DFT results

We ran HSE06 on monoclinic lithium tartrate (space group P2$_1$/c, monoclinic) and found that its calculated minimum direct energy gap is 6.22 eV and its calculated E$_{gap}$ with SO coupling is 6.22 eV.

When orthorhombic Co$_2$GeO$_5$ (space group Pnma, orthorhombic) is calculated with r2SCAN+U, the calculated minimum direct energy gap is 1.37 eV.

We ran HSE06 on triclinic LiW$_6$CCl$_{18}$ (space group P1, triclinic) and found that its calculated minimum direct energy gap is 1.06 eV.

When monoclinic CsPuVS$_4$ (space group P2$_1$/m, monoclinic) is calculated with HSE06, the calculated minimum direct energy gap is 1.44 eV.

We ran HSE06 on monoclinic CsB$_4$C$_2$N$_3$ (space group C2/c, monoclinic) and found that its calculated minimum direct energy gap is 2.37 eV and its calculated E$_{gap}$ with SO coupling is 2.35 eV.

When rhombohedral Li$_2$ZnCoF$_6$ (space group R3, rhombohedral) is calculated with HSE06, the calculated minimum direct energy gap is 5.24 eV.

We ran HSE06 on BaPa(PO4)2 (space group C2/c) and found that its calculated minimum direct energy gap is 3.36 eV.

When orthorhombic Sr$_2$ScInTe$_5$ (space group Cmc2$_1$, orthorhombic) is calculated with r2SCAN+rVV10, the calculated minimum direct energy gap is 1.28 eV and the calculated E$_{gap}$ with SO coupling is 0.95 eV.

We ran HSE06 on Rb2LiPuF6 (space group Fm-3m) and found that its calculated minimum direct energy gap is 4.09 eV.

When GdWN3 (space group P21/m) is calculated with HSE06, the calculated minimum direct energy gap is 2.82 eV and the calculated E$_{gap}$ with SO coupling is 2.77 eV.

When orthorhombic KU$_2$Se$_6$ (space group Pnma, orthorhombic) is calculated with HSE06, the calculated minimum direct energy gap is 1.94 eV.

We ran HSE06 on monoclinic C$_2$H$_{11}$N$_2$O$_4$P (space group P2$_1$/c, monoclinic) and found that its calculated minimum direct energy gap is 6.87 eV and its calculated E$_{gap}$ with SO coupling is 6.84 eV.

When orthorhombic SrSb$_2$Te$_4$ (space group Pnma, orthorhombic) is calculated with r2SCAN+rVV10, the calculated minimum direct energy gap is 0.55 eV.

When cubic barium orthosilicate (space group P2$_1$3, cubic) is calculated with r2SCAN0, the calculated minimum direct energy gap is 6.55 eV, the calculated E$_{gap}$ with SO coupling is 6.51 eV, the mass per unit volume is 4.59 g/cm³ and the E$_{compound}$ − E$_{competing}$ phases is 110 meV/atom. Measurements on Ba2SiO4 (Pnma) find a density of 5.48 g/cm³ (Eu2+-activated phosphor).

When sarcopside-type nickel orthophosphate (space group P2$_1$/c, monoclinic) is calculated with r2SCAN+U, the calculated minimum direct energy gap is 4.06 eV. Experiment gives it a band gap of 4.74 eV (powder, diffuse reflectance).

We ran PBEsol on Rb2CuCl4 (space group Cmce) and found that its calculated minimum direct energy gap is 0.39 eV.